Q: What does r²SCAN+rVV10 give for PtRb2 (space group Fm-3m)?
A: The cell volume per atom is 39.0 Å^3/atom.

Task: estimate the PBE+D3(BJ) result for an isolated sheet of Bi2MnSe2Te2 (space group R-3m) (N = 2 layers).
Answer: energy of cleavage 0.42 J m-2

Task: estimate the r²SCAN result for CuH2K (space group C2/c).
Answer: ΔEf -0.20 eV/atom

Q: What does r²SCAN+rVV10 give for alpha-CuInSe2?
A: The ΔEf is -0.54 eV/atom.
Experimentally, it has a formation enthalpy of -200 kJ/mol.

Q: What does r²SCAN give for AuCuIn (space group F-43m)?
A: The D(E) averaged from about 0.2 eV below to about 0.2 eV above EF is 0.385 states/eV per atom and the mean magnitude of the group velocity on the Fermi surface is 11.24 10⁵ m/s.

Q: What does r²SCAN give for OPa (space group Fm-3m)?
A: The cell volume per atom is 14.9 Å^3/atom.
Measurements on OPa (Fm-3m) find a volume of 15.26 Å³/atom (diffraction).

Q: What does PET-OMat-S (machine-learned potential) give for CsCl-type AgLi ((110) plane strained biaxially by -1%)?
A: The lowest Γ-point phonon frequency excluding acoustic modes (imaginary reported as negative) is 304.2 1/cm.

Q: What does r²SCAN give for Cu2O2Pb (space group P2_1/c)?
A: The volumetric mass density is 8.12 g/cm³, the E_hull (compound itself excluded from the hull) is 27 meV/atom and the cohesive energy is 4.03 eV/atom.

Q: What does HSE give for F6Hg3Sn (space group C2/m)?
A: The calculated E_gap is 2.69 eV.

Task: estimate the Boltzmann equation in r²SCAN+rVV10 result for Pd3P2S8 (space group P-3m1) (temperature: 300).
Answer: r2SCAN BTE lattice thermal conductivity at 300 K, averaged over x, y and z 2.80 W/m·K, lowest directional κL at 300 K (r2SCAN, phonon BTE) 2.38 W/m·K, ratio of the largest to the smallest principal lattice thermal conductivity at 300 K in r2SCAN with van der Waals interactions 1.3, r2SCAN+vdW average phonon linewidth-to-frequency ratio at 300 K 0.8 % and fractional contribution of intermode tunnelling to κph at T = 300 K from the phonon Boltzmann equation in r2SCAN 3 %

Q: What does HSE give for KNbS3 (space group Cmcm)?
A: The calculated Eg (direct) is 1.23 eV.

Q: What does r²SCAN+rVV10 give for CaCuP (10-12) (space group P6_3/mmc)?
A: The electron work function is 3.23 eV.

Q: What does GGA-PBE give for Ga2PSb (space group P3m1)?
A: The cell volume per atom is 25.3 Å^3/atom.

Task: estimate the r²SCAN result for Cs2F6Ge (space group Fm-3m).
Answer: magnetic moment per atom 0.00 μB per atom

Q: What does r²SCAN give for Co3MgNiSc (space group R3m)?
A: The magnetic moment per atom is 0.68 μB per atom.

Q: What does r²SCAN give for LiBO2 (space group R-3m)?
A: The cell volume per atom is 6.1 Å^3/atom.
In the lab, LiBO2 (P21/c) shows a volume of 9.26 Å³/atom (diffraction).